Computed values

1. Ba4Pd (space group I4/mmm): r2SCAN+rVV10 atomic volume 53 Å^3/atom
2. Li2CdSiS3Te (space group Cm): DFT-r2SCAN atomic volume 23 Å^3/atom
3. ScPd2Ba3O9 (space group P-3m1, #164): DFT-r2SCAN atomic volume 13 Å^3/atom
4. HfK2H6 (space group P-62m, #189): DFT-HSE06 atomic volume 13 Å^3/atom
5. AlI3 (space group P2_1/c, #14): r2SCAN+D3 atomic volume 42 Å^3/atom; vs lab value: volume 41.17 Å³/atom (diffraction)
6. TaScS4 (space group P2/m, #10), under biaxial strain of +2.4% in the (100) plane: DFT (LDA) atomic volume 20 Å^3/atom
7. TlAgSe2O8 (space group C2/m, #12): DFT-HSE06 atomic volume 16 Å^3/atom
8. KSeCN (space group P2_1/c, #14): r2SCAN+rVV10 atomic volume 23 Å^3/atom